ScInN<sub>2</sub> [No. 156] by HSE06 => calculated smallest direct gap 2.521 eV
LiBO2 [I-42d], +1.5% biaxial strain in the (001) plane by PBE => calculated smallest direct gap 8.009 eV; vs experimental value: unstrained LiBO2 (P21/c): optical gap 7.56 eV (vacuum-UV transmission cutoff)
WSe2, sheet by PBE => calculated smallest direct gap 1.705 eV
Ga3AlN4 [P3m1], (11-20) surface, 8.0 Å film by HSE06@PBE => calculated smallest direct gap 3.015 eV; vs experimental value: Ga3AlN4 (alloy, P63mc): band gap 3.95 eV (film, 106 nm, 300 K, spectroscopic ellipsometry)